First-principles data

## LaNi2Pt3 (P6/mmm)
r2SCAN results
bulk modulus: 171 GPa

## NaWO3 (Pm-3m)
r2SCAN results
bulk modulus: 231 GPa

## MoAl5 (P-62m)
HISS results
bulk modulus: 129 GPa

## MoCu2Al (P4/mmm)
HSE06 results
bulk modulus: 172 GPa

## Ba2TiNbO6 (I41/amd)
r2SCAN results
bulk modulus: 180 GPa

## Ag2InAlTe4 (I-4)
r2SCAN results
bulk modulus: 44 GPa

## Mg4Te3Se (P-43m)
r2SCAN+rVV10 results
bulk modulus: 41 GPa

## FeCoSi (Pnma)
r2SCAN results
bulk modulus: 198 GPa

## Li2BiCo3O8 (R-3m)
r2SCAN+U results
bulk modulus: 136 GPa

## YbB12 (Fm-3m)
r2SCAN results
bulk modulus: 215 GPa
observed: bulk modulus 201.5 GPa (single crystal, 0 K, ultrasonic pulse-echo)

## SrCaZn3 (Cmcm)
r2SCAN results
bulk modulus: 37 GPa

## MgCdTe2 (P-4m2)
r2SCAN results
bulk modulus: 39 GPa

## Mg4FeO5 (P-1)
r2SCAN+U results
bulk modulus: 159 GPa
observed: Mg0.8Fe0.2O (alloy, cubic B1 (rocksalt), high-spin, Fm-3m): bulk modulus 158 GPa (300 K, synchrotron powder XRD in diamond-anvil cell)

## Rh4PdPt4 (I4/mmm)
r2SCAN results
bulk modulus: 232 GPa

## CrTiSi3C5 (P3m1)
PET-OMat-S (machine-learned potential) results
bulk modulus: 181 GPa

## SnV3O9 (Cc)
r2SCAN+U results
bulk modulus: 40 GPa

## C8H8N2O2S4Zn (P-1)
r2SCAN+rVV10 results
bulk modulus: 13 GPa

## bismuthinite (Bi2S3) (Pnma)
revTPSS results
bulk modulus: 33 GPa
observed: bulk modulus 36.6 GPa

## Rh5Ir3 (P4/mmm)
r2SCAN results
bulk modulus: 317 GPa

## ZnCrN2 (Pna2_1)
r2SCAN results
bulk modulus: 181 GPa

## V3Ag2 (I4/mmm)
PET-OMat-S (machine-learned potential) results
bulk modulus: 121 GPa

## Pt3Pd3GeSi2 (P-62m)
PET-OMAD-S (machine-learned potential) results
bulk modulus: 197 GPa

## Cs2Sn2O3 (Pnma)
r2SCAN+rVV10 results
bulk modulus: 17 GPa

## La2Pd6Sb (C2/m)
r2SCAN results
bulk modulus: 116 GPa